## MoSn3Se8, 2D form
DFT-r2SCAN results
remark: not the ground state
D(E) averaged from about 0.2 eV below to about 0.2 eV above E_F: 0.198 states/eV per atom
electron spin polarization in an energy window around E_F: 30.45 %
maximum site-projected spin moment: 1.117 μB

## La4Rh2Cu3Au [Cm], -1% biaxial strain in the (001) plane
vdW-DF-C09 results
D(E) averaged from about 0.2 eV below to about 0.2 eV above E_F: 0.630 states/eV per atom

## HfVS2Se2 [Pm, no. 6]
HSE06+D3(BJ) results
remark: doubtful: the cells may be in different spin or electronic states, so their differences needn't come from the stated change
D(E) averaged from about 0.2 eV below to about 0.2 eV above E_F: 0.226 states/eV per atom
electron spin polarization in an energy window around E_F: 56.18 %
maximum site-projected spin moment: 1.536 μB

## V8Ge [I4/mmm, no. 139], at the lattice parameters of Mn8Ge
DFT-r2SCAN results
D(E) averaged from about 0.2 eV below to about 0.2 eV above E_F: 0.989 states/eV per atom

## La2Pd3Au4 [Fmmm, no. 69], under biaxial strain of -2% in the (100) plane
DFT-r2SCAN results
D(E) averaged from about 0.2 eV below to about 0.2 eV above E_F: 0.390 states/eV per atom
strain energy: 12.04 meV per atom
average in-plane normal stress (+ tensile, − compressive): -4.893 GPa

## Ge2Te [Cmcm, no. 63]
DFT-r2SCAN results
D(E) averaged from about 0.2 eV below to about 0.2 eV above E_F: 0.109 states/eV per atom

## CdNiOS [P4/nmm, no. 129]
DFT (LDA) results
D(E) averaged from about 0.2 eV below to about 0.2 eV above E_F: 0.502 states/eV per atom

## MoAs2 [P6_3/mmc, no. 194], at the lattice parameters of CrAs2
rSCAN results
D(E) averaged from about 0.2 eV below to about 0.2 eV above E_F: 0.127 states/eV per atom

## Sc2AlSe [R3m], on the lattice of Sc2InSe
MS1 results
D(E) averaged from about 0.2 eV below to about 0.2 eV above E_F: 0.647 states/eV per atom
average Fermi velocity: 3.100 10⁵ m/s

## AgNiIn2Bi2 [F222, no. 22]
LAK results
D(E) averaged from about 0.2 eV below to about 0.2 eV above E_F: 0.440 states/eV per atom

## MgHfIrIn [F-43m]
DFT-HSE06 results
D(E) averaged from about 0.2 eV below to about 0.2 eV above E_F: 0.317 states/eV per atom
average Fermi velocity: 4.569 10⁵ m/s
Hill-averaged shear modulus G_H: 35.77 GPa
E_VRH: 98.58 GPa
elastic stiffness coefficient c11: 152.9 GPa
elastic stiffness coefficient c12: 125.9 GPa

## BaPdSn [P63/mmc]
HSEsol+SOC results
D(E) averaged from about 0.2 eV below to about 0.2 eV above E_F: 0.865 states/eV per atom

## Ga2Al3N3P2 [R3m, no. 160]
DFT-r2SCAN results
D(E) averaged from about 0.2 eV below to about 0.2 eV above E_F: 0.051 states/eV per atom

## MnSb2 [I4/mcm, no. 140]
LDA (VWN) results
D(E) averaged from about 0.2 eV below to about 0.2 eV above E_F: 0.562 states/eV per atom
maximum site-projected spin moment: 3.208 μB
observed: MnSb2 (Pnnm): ordered moment 2.7 μB (for Mn, 4 K, powder neutron diffraction)

## Hf2MoCoIr2Si3 [Amm2]
r2SCAN-L results
D(E) averaged from about 0.2 eV below to about 0.2 eV above E_F: 0.438 states/eV per atom
electron spin polarization in an energy window around E_F: -8.78 %
maximum site-projected spin moment: 0.556 μB

## Mg3Y3RhSi2 [P-62m, no. 189]
DFT-HSE06 results
D(E) averaged from about 0.2 eV below to about 0.2 eV above E_F: 0.387 states/eV per atom

## RuPdInGa [Pmmm]
HISS results
D(E) averaged from about 0.2 eV below to about 0.2 eV above E_F: 0.258 states/eV per atom
average Fermi velocity: 6.675 10⁵ m/s

## HgIrLi2 [I4/mmm, no. 139]
DFT-PBEsol results
D(E) averaged from about 0.2 eV below to about 0.2 eV above E_F: 0.398 states/eV per atom

## NbV4Pt5(101) [P4/mmm, no. 123], film 10.7 angstroms in thickness
HISS results
remark: doubtful: the cells may differ in a second way, such as a distortion that only some of them made, so their differences needn't come from the stated change
D(E) averaged from about 0.2 eV below to about 0.2 eV above E_F: 0.492 states/eV per atom

## W3Ru [Immm, no. 71], at the lattice parameters of V3Ru
DFT-r2SCAN results
D(E) averaged from about 0.2 eV below to about 0.2 eV above E_F: 0.658 states/eV per atom
average Fermi velocity: 5.550 10⁵ m/s

## MoIr [P4/mmm], on the lattice of VIr
optB88-vdW results
D(E) averaged from about 0.2 eV below to about 0.2 eV above E_F: 0.466 states/eV per atom
average Fermi velocity: 7.926 10⁵ m/s

## Fe2Pd [Cmmm, no. 65]
DFT (LDA) results
D(E) averaged from about 0.2 eV below to about 0.2 eV above E_F: 1.563 states/eV per atom
electron spin polarization in an energy window around E_F: 16.99 %
maximum site-projected spin moment: 2.404 μB

## Ni3O4 [Cmmm, no. 65], +3% (001) biaxial strain, out-of-plane dimension fixed
MS-PBEl results
D(E) averaged from about 0.2 eV below to about 0.2 eV above E_F: 0.752 states/eV per atom

## ScPt2Zn [I-4m2, no. 119]
DFT (LDA) results
D(E) averaged from about 0.2 eV below to about 0.2 eV above E_F: 0.344 states/eV per atom
average Fermi velocity: 5.659 10⁵ m/s